First-principles data

According to DFT (r2SCAN), LiOsCl₆ (P1̄) has a V/N of 23 A^3/atom. According to DFT (r2SCAN), TlCu₆Pd₂₅S₁₄ (Cm) has a V/N of 16 A^3/atom. At the r2SCAN+D3(BJ) level, RuAg₂O₅ (I4mm) shows a V/N of 15 A^3/atom. At the DFT (r2SCAN) level, Ir2O3 (P-1) shows a V/N of 11 A^3/atom. At the DFT (r2SCAN) level, La7Sc (Fm-3m) shows a V/N of 35 A^3/atom. At the r2SCAN+D3(BJ)-ATM level, PdCuZn₄ (C2/m) shows a V/N of 13 A^3/atom. According to rSCAN, Hf₂RuAl₃ (P6₃/mmc) has a V/N of 17 A^3/atom. According to DFT (r2SCAN), SnGe₅Si (Cc) has a V/N of 24 A^3/atom. At the AM05 level, fcc aluminium shows a V/N of 16 A^3/atom. In the lab, Al (Fm-3m) shows a volume of 16.60 Å³/atom (diffraction). According to DFT (PBEsol), MgAg₂GeTe₄ (Fmm2) has a V/N of 31 A^3/atom. According to DFT (r2SCAN), Cs₂KNaOI₂ (Immm) has a V/N of 38 A^3/atom. At the hybrid DFT (HSE06) level, vanadium diarsenide (I4/mmm) shows a V/N of 15 A^3/atom. At the DFT (PBEsol) level, ordered W₀.₃₇₅Mo₀.₆₂₅ (P4/mmm) shows a V/N of 15 A^3/atom. At the DFT (r2SCAN) level, double perovskite Ca₂LaNbO₆ shows a V/N of 14 A^3/atom. At the DFT (r2SCAN) level, Ag2CdO4 (I41/amd) shows a V/N of 14 A^3/atom. At the r2SCAN+U level, Ti₈O₁₃ (R3̄) shows a V/N of 12 A^3/atom.